Computed values

Crystal	Space group	System	measured	Theory	Remark	Result
YAB (YAl3B4O12)	R32, #155	(11-23) facet, O-terminated, with 2 O beneath, from the bulk band edges	-	HSE06	-	surface EA 1.13 eV
Bi2O2Te	I4/mmm, #139	+2% [001] uniaxial strain	-	r2SCAN	-	lowest zone-centre optic mode frequency (negative when imaginary) 19.71 cm^-1
COSe	R3m, #160	using the COS cell parameters	-	HSE06+D3(BJ)	-	B0 11 GPa
ScNiAs	F-43m	-	-	r2SCAN shifted to the HSE06 gap	-	α_dir(589 nm) 28 per μm; limiting efficiency of a 0.5-micrometre-thick solar cell based on the direct absorption spectrum 9.3 %
CrBiO3	R3m, #160	-	CrBiO3 (C2/c): saturation moment per atom 0.01 μB (in a saturating field, approximate weak net moment of antiferromagnet, below 120 K)	r2SCAN+U	-	magnetic moment 0.00 Bohr magnetons per atom
ScAg8	I4/mmm	-	-	r2SCAN	-	V/N 17.7 Å^3/atom
C4H8I4Sn	P-421c, #114	under an applied pressure of 6 GPa	C4H8I4Sn (P-421c) at ambient pressure: volume 19.25 Å³/atom (298 K, diffraction)	r2SCAN+D3(BJ)	-	V/N 14.7 Å^3/atom
NbScC	Pmmn, #59	-	-	r2SCAN	-	single-crystal elastic constant C44 90.7 GPa; single-crystal elastic constant C55 40.5 GPa; single-crystal elastic constant C66 118 GPa
CrTe7O16	P1, #1	(001) facet	-	r2SCAN	may be polar	surface energy 0.59 J m⁻²
Al2CuTc	P4/mmm, #123	(111) facet	-	r2SCAN	-	work function 4.79 eV
ZnTiB2O6	P21/c, #14	point defect H_{i}	-	HSE06	further charges may be stable	(+1/0) defect level above the top of the valence band 3.28 eV; donor ionization energy (+1/0) 1.11 eV
SrZnS2O8	R-3, #148	-	-	HSE06	-	calculated band gap 7.40 eV
InLa5S8	I-4, #82	-	-	r2SCAN	-	E above hull 38 meV/atom; atomisation energy per atom 5.52 eV atom⁻¹; density ρ 5.16 g cm⁻³
TiBa3O5	I4/mcm, #140	mobile electrons	-	r2SCAN + SOC	-	thermoelectric power (TEP) at 300 K with doping of 1e+18 per cubic centimetre -623 μV/K; thermoelectric power (TEP) at 300 K with doping of 1e+19 per cubic centimetre -426 μV/K; thermoelectric power (TEP) at 300 K with doping of 1e+20 per cubic centimetre -241 μV/K; thermoelectric power (TEP) at 300 K with doping of 1e+21 per cubic centimetre -84 μV/K
cubic SnBaO3	-	point defect V_{O}	-	DD-RSH-CAM	further charges may be stable	(+2/+1) defect level above the top of the valence band 3.26 eV; (+2/+1) defect level below the bottom of the conduction band 0.44 eV; (+1/0) defect level above the top of the valence band 3.38 eV; donor ionization energy (+1/0) 0.33 eV
VB2F8	C2/c, #15	-	-	r2SCAN+U	-	θCW 0.26 K
TaIrO4	Fdd2, #43	-	-	HSE06	-	calculated smallest direct band-gap energy Eg,dir 2.36 eV; calculated electronic band gap Eg with SOC included 2.19 eV; density ρ 10.74 g cm⁻³; ΔE vs. competing phases 44 meV/atom
ordered W0.5Mo0.5S0.5Se1.5	P21/m, #11	under an applied pressure of 1.5 GPa	-	GFN1-xTB (tight binding)	-	V/N 18.3 Å^3/atom
BaEr2Se4	Pnma	-	-	r2SCAN+rVV10 and r2SCAN	-	wavenumber of the most intense infrared band 130 cm^-1; integrated intensity of the strongest infrared absorption band 277 km/mol; total infrared absorption intensity 1704 km/mol; frequency of the highest polar LO mode 221 cm^-1
CrMgK2F6	I4/mmm, #139	-	-	r2SCAN + SOC	-	magnetic anisotropy constant K 0.50 MJ/m³; MCA energy 0.43 meV per magnetic atom; anisotropy field Ba 3.7 T; magnetic hardness parameter κ 2.33; theoretical maximum energy product 23 kJ/m³; magnetization due to electron spin 0.34 T
β-CaB4O7	-	point defect F_{O}, Wyck. 2a, frac. coords. 0 0.78 0.6	-	r2SCAN with HSE06 band edges	further charges may be stable	(+1/−1) defect level above the top of the valence band 5.68 eV; (+1/−1) defect level below the bottom of the conduction band 2.91 eV
crystalline Hf3TiC4–a-ZrO2 interface, interfacial oxygen 7 nm⁻²	-	-	-	r2SCAN with HSE06 band edges	a learned potential made the glass; doubtful	ΦBp 4.143 eV
Ca5Si2O11C	P21/c, #14	point defect V_{O}, 4e site at (0.03, 0.15, 0.62), most favorable growth conditions for the defect	-	r2SCAN with HSE06 band edges	further charges may be stable	defect formation energy at mid-gap 3.24 eV
Mn3Se2S4	P3m1, #156	-	-	r2SCAN+rVV10	-	magnetic moment 1.00 Bohr magnetons per atom